First-principles data

PBEsol gives Ta2NbW3 [Cmmm] a longitudinal sound velocity vl (polycrystalline) of 4.697 km/s, a polycrystalline transverse sound velocity of 2.256 km/s and a ΘD (elastic) of 296.8 K.
mTASK gives PtFr2F5 [P4/mmm, No. 123] a DOS near EF (about ±0.2 eV) of 0.057 states/eV per atom.
r2SCAN predicts that GaIr2CaSi [I4mm, No. 107] has a mass density of 9.97 g/cm³, an energy relative to the most stable decomposition products of 36 meV atom⁻¹, a cohesive energy per atom of 5.63 eV/atom and a density of states at the Fermi energy of 0.44 per eV per atom.
PBEsol predicts that IrTi [P4/mmm, No. 123] (-1.6% uniaxial strain along [110]) has a DOS near EF (about ±0.2 eV) of 0.975 states/eV per atom, an average Fermi velocity of 4.355 10⁵ m/s, a strain-induced change in total energy of 2.493 meV atom⁻¹ and a σ_uniaxial (tensile > 0) of -3.236 GPa.
As measured, In3Pd2 (P-3m1) has a formation enthalpy of -285 kJ/mol (at 300 K, by direct drop calorimetry). r²SCAN+SOC predicts that In3Pd2 [P-3m1, No. 164] has a formation energy of -0.55 eV/atom.
r²SCAN+U gives a substitutionally disordered alloy of NiFeGeO4 [Fd-3m, No. 227] a site-averaged size of the atomic-sphere spin moment on iron of 3.47 μB, a site-averaged size of the atomic-sphere spin moment on nickel of 1.70 μB and a site-averaged size of the atomic-sphere spin moment on oxygen of 0.06 μB.
r2SCAN predicts that Cu3MnCa2As4 [P-4m2, No. 115] has a Vzz at the Ca nucleus of 0.45 ×10²¹ V/m², a ηQ(Ca) of 0.30, a size of the Ca NMR quadrupolar coupling CQ of 0.441 MHz, a highest-frequency Ca NQR line of 0.094 MHz, a Vzz at the Mn nucleus of -0.07 ×10²¹ V/m² and a ηQ(Mn) of 0.00.
r2SCAN predicts that Ho7Rh3 [P63mc] has a holmium 5d density of states at the Fermi energy per eV per holmium atom of 0.63 and a rhodium 4d density of states at the Fermi energy per eV per rhodium atom of 0.15.
r2SCAN gives the (100) Mn2Y2Si2C surface [C2/m, No. 12] (outermost layer Y, subsurface C) a work function Φ of 2.46 eV.
r2SCAN predicts that BaNi10P6 [Cmce] has a mean net atomic charge of Ba from Bader analysis of 1.35 e, a mean net atomic charge of Ni from Bader analysis of 0.14 e and a mean net atomic charge of P from Bader analysis of -0.46 e.
PBEsol on HSE06 bands + SOC gives half-Heusler RuTaSb a one-third of the trace of the electron mobility tensor at 300 K of 374.8 cm²/(V s), an electron mobility parallel to the applied stress at 300 K of 374.8 cm²/(V s), an average electron mobility perpendicular to the stress at 300 K of 374.8 cm²/(V s), a hole mobility μh at 300 K (averaged over directions) of 117.7 cm²/(V s), a longitudinal hole mobility μh (along the stress, T = 300 K) of 117.7 cm²/(V s) and a μp (⊥ stress, avg., 300 K) of 117.7 cm²/(V s).
r2SCAN predicts that Cr3Y2O12 [P-1, No. 2] has a NN Cr–O separation of 1.61 Å and a NN Y–O separation of 2.29 Å.